Computed values

La3Ge [#221] by DFT-PBE → average volume per atom 29.4 Å³ per atom
NbHfC2 [#123] by DFT-PBE → average volume per atom 11.9 Å³ per atom
Al2RuHf6 [#189] by DFT-r2SCAN → average volume per atom 19.9 Å³ per atom
Si2GeC [P-4m2] by DFT-PBEsol → average volume per atom 14.9 Å³ per atom
Rh3Ir [#221] by DFT-PBE → average volume per atom 14.2 Å³ per atom
Ca3PdO4 [Immm] by r2SCAN+rVV10 → average volume per atom 13.1 Å³ per atom
mercury monoxide [#142] by r2SCAN+rVV10 → average volume per atom 17.9 Å³ per atom; vs experimental value: HgO (Imm2): volume 16.13 Å³/atom (diffraction)
Ga2V [#191] by DFT-r2SCAN → average volume per atom 14.3 Å³ per atom
Al4CO3S [#36] by DFT-r2SCAN → average volume per atom 13.5 Å³ per atom
ZnO [F-43m], at 8 GPa by PET-MAD-S 1.6+D3(BJ) (machine-learned potential) → average volume per atom 11.1 Å³ per atom; vs experimental value: ZnO (P63mc) at ambient pressure: volume 11.90 Å³/atom (293 K, diffraction)
cubic Laves phase LaPt2 by DFT-PBE → average volume per atom 20.1 Å³ per atom; vs experimental value: volume 19.63 Å³/atom (diffraction)
LiMn4O8 [I41/a] by r2SCAN+U → average volume per atom 9.2 Å³ per atom; vs experimental value: LiMn4O8 (P213): volume 10.42 Å³/atom (293 K, diffraction)
vacancy-ordered double perovskite cesium chlorostannate, -0.5% (001) biaxial strain by DFT-r2SCAN → average volume per atom 31.6 Å³ per atom; vs experimental value: unstrained Cs2SnCl6 (Fm-3m): volume 30.97 Å³/atom (diffraction)
magnesium germanium nitride [#160] by DFT-PBEsol → average volume per atom 12.0 Å³ per atom
MnRbF6 [#2] by DFT-r2SCAN → average volume per atom 14.8 Å³ per atom
L12 yttrium trialuminide by DFT-r2SCAN → average volume per atom 19.1 Å³ per atom
AgZn [Fd-3m] by DFT (LDA) → average volume per atom 14.8 Å³ per atom; vs experimental value: AgZn (Pm-3m): volume 15.72 Å³/atom (diffraction)
ThAuCuTe3 [#63] by r2SCAN+rVV10 → average volume per atom 26.6 Å³ per atom
AlMn2SbO6 [#146] by r2SCAN+U → average volume per atom 11.0 Å³ per atom
AlScN2 [#166] by PET-OMAD-S (machine-learned potential) → average volume per atom 9.7 Å³ per atom
GaCa6SiN2 [#123] by DFT-r2SCAN → average volume per atom 22.4 Å³ per atom
Pt2ZrY [#38] by SevenNet-0 (machine-learned potential) → average volume per atom 20.9 Å³ per atom
NiIrSi2 [#31], -3% (001) biaxial strain by DFT-PBEsol → average volume per atom 12.8 Å³ per atom
3C-carborundum [#216], +3% (110) biaxial strain by GFN1-xTB (tight binding) → average volume per atom 11.8 Å³ per atom; vs experimental value: unstrained SiC (F-43m): volume 10.35 Å³/atom (diffraction)